Simulation summary

InAlP2 in I-42d by r2SCAN -> vibrational entropy S_vib at T = 50 K 10.0 J/(mol K), vibrational entropy S_vib at T = 100 K 30.8 J/(mol K), vibrational entropy S_vib at T = 200 K 71.6 J/(mol K), vibrational entropy S_vib at T = 298 K 103.6 J/(mol K), vibrational entropy S_vib at T = 600 K 167.6 J/(mol K), vibrational entropy S_vib at T = 1000 K 217.6 J/(mol K)
CaRuC in P4/nmm, under 6 GPa by PBEsol+DMFT -> γ 4.239 mJ/(mol K²)
Ag3Sn in Pmm2 by r2SCAN -> E_above_hull 67 meV/atom, atomization energy per atom 2.90 eV atom⁻¹, Fermi-level density of states 0.30 per eV per atom, bare Sommerfeld coefficient 2.80 mJ/(mol K²), D_calc 9.64 g cm⁻³, formation energy E_f calculated with spin–orbit coupling (SOC) 0.069 eV atom⁻¹; vs lab value: Ag3Sn (Cu3Ti type (oP8), Pmmn): density 9.93 g/cm³; Ag3Sn (Pmmn): formation enthalpy -18.76 kJ/mol (298.15 K, solid-state EMF at 327-427 K)
ScTa5Ru6 in Cmmm by r2SCAN -> E_above_hull 62 meV/atom, atomization energy per atom 7.25 eV atom⁻¹, Fermi-level density of states 0.81 per eV per atom, bare Sommerfeld coefficient 22.8 mJ/(mol K²), D_calc 13.64 g cm⁻³, formation energy E_f calculated with spin–orbit coupling (SOC) -0.460 eV atom⁻¹
LiEuSn in Pnma by r²SCAN, quasi-harmonic to first order, at constant pressure, with the electrons' part, if any -> C_p(300 K) from r2SCAN 74.1 J/(mol K)
Ca2Cu3O5 in Cmmm, element: Ca by harmonic phonons (r²SCAN+U, with PBEsol+U's Born charges) -> upper limit over lower limit of the lowest-frequency gap in the r2SCAN+U phonon spectrum (set to 1 without a gap) 1.06, r2SCAN+U ZPE 56.0 meV/atom, lattice vibrational entropy at 298 K from r²SCAN+U harmonic phonons 220 J/(mol K), harmonic isochoric heat capacity at 298 K from r2SCAN with a Hubbard U correction 205 J/(mol K), centroid of the Ca partial vibrational DOS (r2SCAN+U) 207 cm^-1, ⟨F⟩_Ca (r2SCAN+U) 110 N/m
BaPt2SbAs in P21/m by r2SCAN -> E_above_hull 0.0 meV/atom, atomization energy per atom 4.67 eV atom⁻¹, Fermi-level density of states 0.49 per eV per atom, bare Sommerfeld coefficient 5.75 mJ/(mol K²), D_calc 10.57 g cm⁻³, formation energy E_f calculated with spin–orbit coupling (SOC) -0.881 eV atom⁻¹
Ca2Pt3Ge2 in C2/m by r2SCAN -> E_above_hull 97 meV/atom, atomization energy per atom 4.99 eV atom⁻¹, Fermi-level density of states 0.37 per eV per atom, bare Sommerfeld coefficient 6.16 mJ/(mol K²), D_calc 10.04 g cm⁻³, formation energy E_f calculated with spin–orbit coupling (SOC) -0.822 eV atom⁻¹
Sc3ZnO in C2/m by r2SCAN -> E_above_hull 104 meV/atom, atomization energy per atom 4.69 eV atom⁻¹, Fermi-level density of states 0.47 per eV per atom, bare Sommerfeld coefficient 5.50 mJ/(mol K²), D_calc 4.04 g cm⁻³
LaPt2Sb2 in P21/m by r2SCAN -> E_above_hull 8 meV/atom, atomization energy per atom 5.07 eV atom⁻¹, Fermi-level density of states 0.35 per eV per atom, bare Sommerfeld coefficient 4.05 mJ/(mol K²), D_calc 11.15 g cm⁻³, formation energy E_f calculated with spin–orbit coupling (SOC) -0.965 eV atom⁻¹
Nb2InO6 in C2/m, under 8 GPa by PBEsol+DMFT -> γ 15.471 mJ/(mol K²)
Sc2Ni15Cu2 in R-3m by r2SCAN -> E_above_hull 38 meV/atom, atomization energy per atom 4.64 eV atom⁻¹, Fermi-level density of states 1.02 per eV per atom, bare Sommerfeld coefficient 45.6 mJ/(mol K²), D_calc 8.09 g cm⁻³
VCo5Cu2 in I4/mmm by PBEsol+DMFT -> γ 44.624 mJ/(mol K²)
TiMoSi3C5 in P3m1 by PBEsol+DMFT -> γ 7.17 mJ/(mol K²)
HfCuSn2 in P4/nmm by r2SCAN -> E_above_hull 22 meV/atom, atomization energy per atom 4.39 eV atom⁻¹, Fermi-level density of states 0.47 per eV per atom, bare Sommerfeld coefficient 4.40 mJ/(mol K²), D_calc 10.09 g cm⁻³, formation energy E_f calculated with spin–orbit coupling (SOC) -0.195 eV atom⁻¹
MoPd4Au in Pmmm by r2SCAN -> E_above_hull 0.0 meV/atom, atomization energy per atom 4.34 eV atom⁻¹, Fermi-level density of states 0.58 per eV per atom, bare Sommerfeld coefficient 8.22 mJ/(mol K²), D_calc 13.02 g cm⁻³, formation energy E_f calculated with spin–orbit coupling (SOC) -0.097 eV atom⁻¹
ScRhPd2 in P4/mmm by r2SCAN -> E_above_hull 66 meV/atom, atomization energy per atom 5.14 eV atom⁻¹, Fermi-level density of states 1.03 per eV per atom, bare Sommerfeld coefficient 9.68 mJ/(mol K²), D_calc 9.74 g cm⁻³
Ni5Zn2GaB2 in P4/mbm by r2SCAN -> E_above_hull 50 meV/atom, atomization energy per atom 4.41 eV atom⁻¹, Fermi-level density of states 0.40 per eV per atom, bare Sommerfeld coefficient 9.4 mJ/(mol K²), D_calc 8.21 g cm⁻³
ZrV2N in P4/nmm by PBEsol+DMFT -> γ 10.856 mJ/(mol K²)
Ba2SrO3 in P-3m1 by r2SCAN -> S(298.15 K) 198.84 J/(mol K)
SrCu2SiTe4 in I-42m, element: Cu by r²SCAN+rVV10, harmonic, at constant volume -> isochoric heat capacity at 298 K from r2SCAN harmonic lattice dynamics 190.4 J/(mol K)
Zr5Sn3Si in P63/mcm by r2SCAN -> vibrational entropy S_vib at T = 50 K 27.0 J/(mol K), vibrational entropy S_vib at T = 100 K 99.9 J/(mol K), vibrational entropy S_vib at T = 200 K 220.5 J/(mol K), vibrational entropy S_vib at T = 298 K 302.4 J/(mol K), vibrational entropy S_vib at T = 600 K 453.6 J/(mol K), vibrational entropy S_vib at T = 1000 K 567.0 J/(mol K)
ErCu6Al6 in Immm by r²SCAN, quasi-harmonic to first order, at constant pressure, with the electrons' part, if any -> C_p(300 K) from r2SCAN 306 J/(mol K)
VZr4S6Se4 in P3m1 by PBEsol+DMFT -> γ 79.20 mJ/(mol K²)
VFe14Al in Cmmm by r2SCAN -> E_above_hull 16 meV/atom, atomization energy per atom 4.67 eV atom⁻¹, Fermi-level density of states 0.54 per eV per atom, bare Sommerfeld coefficient 20.2 mJ/(mol K²), D_calc 7.49 g cm⁻³
Nb2Mn3Al in P4/mmm, cell parameters taken from V2Mn3Al by PBEsol+DMFT -> γ 30.252 mJ/(mol K²)
Pt3Ni2In in P4/mmm by PBEsol+DMFT -> γ 45.810 mJ/(mol K²)
Sc2V3Rh in R-3m by PBEsol+DMFT -> γ 31.584 mJ/(mol K²)
Pb2RuTaO6 in P4/mmm by PBEsol+DMFT -> γ 25.29 mJ/(mol K²)
Y2Rh4InGe3 in P-4m2 by r2SCAN -> E_above_hull 72 meV/atom, atomization energy per atom 5.25 eV atom⁻¹, Fermi-level density of states 0.72 per eV per atom, bare Sommerfeld coefficient 16.9 mJ/(mol K²), D_calc 8.40 g cm⁻³
TaWTe4 in Pmn21 by r²SCAN+rVV10 -> E_above_hull 9 meV/atom, atomization energy per atom 4.72 eV atom⁻¹, Fermi-level density of states 0.37 per eV per atom, bare Sommerfeld coefficient 5.28 mJ/(mol K²), D_calc 9.28 g cm⁻³, formation energy E_f calculated with spin–orbit coupling (SOC) -0.256 eV atom⁻¹
YZrPd2 in Amm2 by r2SCAN -> E_above_hull 40 meV/atom, atomization energy per atom 5.26 eV atom⁻¹, Fermi-level density of states 0.65 per eV per atom, bare Sommerfeld coefficient 6.16 mJ/(mol K²), D_calc 7.97 g cm⁻³